Calculated properties

Crystal; Space group; Case; Theory; Result; measured
orthorhombic GaAlNP; Pmm2; -; PET-MAD-S 1.6 (machine-learned potential); "G_H 70.98 GPa; VRH Young's modulus 178.7 GPa; ν_H 0.259; theoretical Vickers hardness (H_v, empirical model) 10.72 GPa; aggregate compressional wave velocity V_P 7.483 km s⁻¹; S-wave velocity of the polycrystalline material 4.267 km s⁻¹"; -
cubic silver; Fm3̄m; -; PET-OMAD-S (machine-learned potential); "G_H 40.63 GPa; VRH Young's modulus 108.8 GPa; single-crystal elastic constant C11 148.2 GPa; single-crystal elastic constant C12 94.60 GPa; single-crystal elastic constant C44 53.71 GPa; highest Γ-point phonon frequency of the simulation cell 174.1 cm^-1"; shear modulus = 27 GPa (approximate), Young's modulus = 76 GPa (fcc, 293 K), C11 = 124 GPa (A1, single crystal, 298 K, adiabatic), C12 = 89.4 GPa (single crystal), C44 = 46.1 GPa (A1, single crystal, 298 K, adiabatic)
MgZnO2; P4/mmm; +4.5% shear strain between [001] and [100]; PBEsol; "G_H 95.68 GPa; VRH Young's modulus 242.5 GPa; E_strained − E_unstrained 6.731 meV atom⁻¹; τ 5.012 GPa; ν_H 0.267"; -
cubic HfAg₂In; Fm3̄m; -; PET-OMAD-S (machine-learned potential); "G_H 24.77 GPa; VRH Young's modulus 69.25 GPa; single-crystal elastic constant C11 119.8 GPa; single-crystal elastic constant C12 109.3 GPa; single-crystal elastic constant C44 59.79 GPa; ν_H 0.398"; -
cubic HfTa₃C₄; Pm3̄m; -; PET-OMAD-S (machine-learned potential); "G_H 161.2 GPa; VRH Young's modulus 407.9 GPa; highest Γ-point phonon frequency of the simulation cell 658.3 cm^-1; TaC–HfC mixing energy (Fm3̄m endmembers as reference) -23.20 meV atom⁻¹; ν_H 0.265; aggregate compressional wave velocity V_P 5.949 km s⁻¹"; -
rhombohedral ordered In₀.₅Al₀.₅N; R3m; -; PBEsol; "G_H 74.81 GPa; VRH Young's modulus 194.6 GPa; single-crystal elastic constant C11 278.0 GPa; single-crystal elastic constant C12 103.7 GPa; single-crystal elastic constant C13 89.20 GPa"; -
orthorhombic SrPb; Cmcm; -; PET-OMAD-S (machine-learned potential); "G_H 15.88 GPa; VRH Young's modulus 39.85 GPa; ν_H 0.255; aggregate compressional wave velocity V_P 2.642 km s⁻¹; S-wave velocity of the polycrystalline material 1.515 km s⁻¹; θ_D^el 152.6 K"; -
B1 magnesium oxide; -; [001]–[110] shear strain: +6.75%; PBEsol; "G_H 123.7 GPa; VRH Young's modulus 294.3 GPa; E_strained − E_unstrained 19.20 meV atom⁻¹; τ 9.733 GPa; ν_H 0.189"; "MgO (periclase, Fm-3m): shear modulus = 131 GPa (298 K, VRH aggregate from single-crystal moduli); unstrained MgO (Fm-3m): Young's modulus = 303.4 GPa (ceramic); unstrained MgO (rock salt, Fm-3m): Poisson's ratio = 0.18 (293 K)"
fluorite-type lead fluoride; -; -; PET-OMAD-S (machine-learned potential); "G_H 19.09 GPa; VRH Young's modulus 52.33 GPa; single-crystal elastic constant C11 95.65 GPa; single-crystal elastic constant C12 53.62 GPa; single-crystal elastic constant C44 17.90 GPa; ν_H 0.371"; shear modulus = 22.43 GPa (fluorite, 298 K, Hill average of single-crystal elastic constants, resonance), Young's modulus = 60.6 GPa (β), C11 = 88.8 GPa (cubic, single crystal, 300 K), C12 = 47.2 GPa (cubic, single crystal, 300 K), C44 = 24.52 GPa (cubic, single crystal), Poisson's ratio = 0.333 (fluorite, single crystal, 300 K, Hill average of single-crystal constants, ultrasonic pulse)
MgCdSe2; R3m; -; PET-OMAD-S (machine-learned potential); "G_H 13.20 GPa; VRH Young's modulus 36.36 GPa; single-crystal elastic constant C11 71.17 GPa; single-crystal elastic constant C12 40.90 GPa; single-crystal elastic constant C13 36.23 GPa; single-crystal elastic constant C33 74.31 GPa"; -
tetragonal titanium hydride; -; -; PET-OMAD-S (machine-learned potential); "G_H 18.02 GPa; VRH Young's modulus 51.81 GPa; single-crystal elastic constant C11 202.4 GPa; single-crystal elastic constant C12 98.24 GPa; single-crystal elastic constant C13 135.0 GPa; single-crystal elastic constant C33 135.9 GPa"; -
tetragonal CoRhCu₂Al₈; P422; -; PET-OMat-S (machine-learned potential); "G_H 14.42 GPa; VRH Young's modulus 41.21 GPa; highest Γ-point phonon frequency of the simulation cell 342.8 cm^-1; RhCuAl₄–CoCuAl₄ mixing energy (I422 endmembers as reference) 0.027 meV atom⁻¹"; -
zinc blende gallium arsenide; -; (001) in-plane biaxial strain of -4.5%; PBEsol; "G_H 42.67 GPa; VRH Young's modulus 110.1 GPa; E_strained − E_unstrained 37.45 meV atom⁻¹; direction-averaged in-plane stress σ_ip (positive for tension) -5.952 GPa; ν_H 0.290"; unstrained GaAs (F-43m): shear modulus = 46.6 GPa, Young's modulus = 116 GPa, Poisson's ratio = 0.23
rock salt zinc oxide; Fm3̄m; -; PBEsol; "G_H 69.26 GPa; VRH Young's modulus 185.0 GPa; single-crystal elastic constant C11 257.5 GPa; single-crystal elastic constant C12 151.9 GPa; single-crystal elastic constant C44 83.08 GPa"; "ZnO (hexagonal, P63mc): Young's modulus = 122 GPa (293 K, polycrystal average from single-crystal data); ZnO (zincite, P63mc): shear modulus = 44.2 GPa (polycrystal, 298 K, 99% dense, ultrasonic interferometry)"
rock salt sodium chloride; Fm3̄m; -; PBEsol; "G_H 15.28 GPa; VRH Young's modulus 38.33 GPa; single-crystal elastic constant C11 55.34 GPa; single-crystal elastic constant C12 11.31 GPa; single-crystal elastic constant C44 11.92 GPa"; shear modulus = 14.8 GPa (isotropic-solid value), Young's modulus = 40 GPa (rock salt), C11 = 49 GPa (rock-salt, 298 K), C12 = 12.8 GPa (halite, single crystal, 298 K), C44 = 12.8 GPa (293 K)
tetragonal W₃Re; P4₂/mmc; -; MACE-MPA-0 (machine-learned potential); "G_H 95.96 GPa; VRH Young's modulus 262.2 GPa; single-crystal elastic constant C11 487.5 GPa; single-crystal elastic constant C12 202.7 GPa; single-crystal elastic constant C13 246.3 GPa; single-crystal elastic constant C33 610.8 GPa"; -